## MgZn2-type UNi<sub>2</sub>
DFT-r2SCAN results
hull distance: 30 meV atom⁻¹
D(E<sub>F</sub>): 0.96 per eV per atom
unrenormalized Sommerfeld coefficient γ<sub>0</sub>: 6.78 mJ/(mol K²)
ρ: 13.78 g cm⁻³
formation energy E<sub>f</sub> calculated with spin–orbit coupling (SOC): -0.273 eV/atom
lab value: Sommerfeld coefficient = 84.9 mJ/(mol K²) (hexagonal Laves, low-temperature specific heat), density = 13.46 g/cm³ (C14), formation enthalpy = -113.7 kJ/mol (295 K, solution calorimetry in liquid aluminium)

## karelianite (V<sub>2</sub>O<sub>3</sub>)
PBEsol+DMFT results
linear specific heat coefficient γ: 79.90 mJ/(mol K²)

## HfCrNb<sub>2</sub>C<sub>4</sub> [C2/m], with the lattice vectors of TiCrNb<sub>2</sub>C<sub>4</sub>
PBEsol+DMFT results
linear specific heat coefficient γ: 23.552 mJ/(mol K²)

## Y<sub>5</sub>AlS<sub>4</sub> [I4/m]
DFT-r2SCAN results
hull distance: 34 meV atom⁻¹
cohesive energy per atom: 5.48 eV/atom
D(E<sub>F</sub>): 0.30 per eV per atom
unrenormalized Sommerfeld coefficient γ<sub>0</sub>: 7.0 mJ/(mol K²)
ρ: 4.44 g cm⁻³

## zircon ScVO<sub>4</sub>
DFT-PBEsol results
lowest zone-center optical phonon frequency (negative if imaginary): 97.49 1/cm
α<sub>V</sub>/3 (300 K): 5.480 ppm/°C
mode-averaged Grüneisen parameter at room temperature: 1.005
isobaric heat capacity at room temperature: 111.06 J/(mol K)
S(298.15 K): 110.88 J/(mol K)
lab value: linear thermal expansion coefficient = 3.9 10⁻⁶/K (zircon, along a, 293 to 1473 K, high-temperature XRD)

## Mg5Rh4Au [P4/mmm]
DFT-r2SCAN results
hull distance: 15 meV atom⁻¹
cohesive energy per atom: 3.89 eV/atom
D(E<sub>F</sub>): 0.38 per eV per atom
unrenormalized Sommerfeld coefficient γ<sub>0</sub>: 8.9 mJ/(mol K²)
ρ: 7.96 g cm⁻³
formation energy E<sub>f</sub> calculated with spin–orbit coupling (SOC): -0.516 eV/atom

## anti-CdI2-type Ti2O [P-3m1], +1% uniaxial strain along [0001], other dimensions held
PBEsol+DMFT results
linear specific heat coefficient γ: 3.048 mJ/(mol K²)

## BaMgIn [Pnma]
DFT-r2SCAN results
hull distance: 25 meV atom⁻¹
cohesive energy per atom: 2.46 eV/atom
D(E<sub>F</sub>): 0.97 per eV per atom
unrenormalized Sommerfeld coefficient γ<sub>0</sub>: 6.90 mJ/(mol K²)
ρ: 4.57 g cm⁻³

## CuPdAs [P4/nmm]
PBEsol+DMFT results
linear specific heat coefficient γ: 3.207 mJ/(mol K²)

## Ni<sub>14</sub>RuGe [Amm2]
DFT-r2SCAN results
hull distance: 66 meV atom⁻¹
cohesive energy per atom: 4.70 eV/atom
D(E<sub>F</sub>): 1.11 per eV per atom
unrenormalized Sommerfeld coefficient γ<sub>0</sub>: 41.8 mJ/(mol K²)
ρ: 9.43 g cm⁻³

## BaPdCu<sub>2</sub> [R3m]
DFT-r2SCAN results
hull distance: 59 meV atom⁻¹
cohesive energy per atom: 3.72 eV/atom
D(E<sub>F</sub>): 0.44 per eV per atom
unrenormalized Sommerfeld coefficient γ<sub>0</sub>: 4.16 mJ/(mol K²)
ρ: 6.94 g cm⁻³

## MoSi [P4/nmm]
PET-OMAD-S (machine-learned potential) results
S(298.15 K): 46.14 J/(mol K)